Calculated properties

Ti3V3Ir2 in R32 was studied in PBEsol, where its volume per atom equals 14.1 Å3/atom.
Ba3Ge4 in Immm (external pressure of 4.5 GPa) was studied in PBEsol, where its volume per atom equals 26.9 Å3/atom. As measured, Ba3Ge4 (Cmmm) at ambient pressure has a volume of 31.12 Å³/atom (diffraction).
C14H12Br4 in P-1 (external pressure of 1 GPa) was studied in r2SCAN+D3(BJ), where its volume per atom equals 11.4 Å3/atom. Measurements on C14H12Br4 (P-1) at ambient pressure find a volume of 12.28 Å³/atom (100 K, diffraction).
Within HSE06, CdCN2 in R-3m is found to have a volume per atom of 13.3 Å3/atom. Experimentally, it has a volume of 13.10 Å³/atom (diffraction).
VCo3Ga2 in Cmmm was studied in r2SCAN+rVV10, where its volume per atom equals 11.6 Å3/atom.
Within r2SCAN, GdZn3O4 in P-3m1 is found to have a volume per atom of 13.1 Å3/atom.
Within PBEsol, LaHg3Al in I4mm (-0.5% biaxial strain in the (001) plane) is found to have a volume per atom of 23.3 Å3/atom.
Sc2ZrO5 in P-1 (nonmagnetic calculation) was studied in r2SCAN, where its volume per atom equals 11.8 Å3/atom.
Within SevenNet-0 (machine-learned potential), BaCuSnF6 in C2 is found to have a volume per atom of 18.8 Å3/atom.
La5Co2In in Immm was studied in r2SCAN, where its volume per atom equals 28.3 Å3/atom.
Mg13Mn in C2/m was studied in r2SCAN, where its volume per atom equals 22.2 Å3/atom.
Within r2SCAN, WNiIr in Imm2 is found to have a volume per atom of 13.5 Å3/atom.
Ba2VO4Cl in Pbcm was studied in r2SCAN, where its volume per atom equals 20.5 Å3/atom.
tetragonal SiS2 in I-42d (+1.6% biaxial strain in the (100) plane) was studied in PBEsol, where its volume per atom equals 22.2 Å3/atom. When unstrained SiS2 (I-42d) is measured, the volume is 21.34 Å³/atom (diffraction).
CaIn2As2 in P63/mmc was studied in optB88-vdW, where its volume per atom equals 27.7 Å3/atom.
La10Os7Ir3Si10 in P21 was studied in r2SCAN, where its volume per atom equals 21.6 Å3/atom.
Within BLYP, Th7Rh3 in P63mc is found to have a volume per atom of 29.3 Å3/atom. As measured, it has a volume of 27.40 Å³/atom (diffraction).
ordered Na4.5Li1.5Fe3P4O16 in R3 was studied in r2SCAN+U, where its volume per atom equals 12.9 Å3/atom.
CsMg4As3 in P4/mmm was studied in SCAN+rVV10, where its volume per atom equals 26.5 Å3/atom.
Within r2SCAN, SrCa3Cu2 in C2/m is found to have a volume per atom of 32.3 Å3/atom.
TaTiSi in I4/mmm was studied in HSE06, where its volume per atom equals 15.5 Å3/atom.
ordered AgIn0.5Al0.5Se2 in I-4 was studied in r2SCAN, where its volume per atom equals 26.3 Å3/atom.
Within r2SCAN+rVV10, C4H16Cl2CuN4O8 in P-1 is found to have a volume per atom of 8.8 Å3/atom. In the lab, it shows a volume of 9.48 Å³/atom (293 K, diffraction).
SrLa2Si6 in P6/mmm was studied in r2SCAN, where its volume per atom equals 22.0 Å3/atom.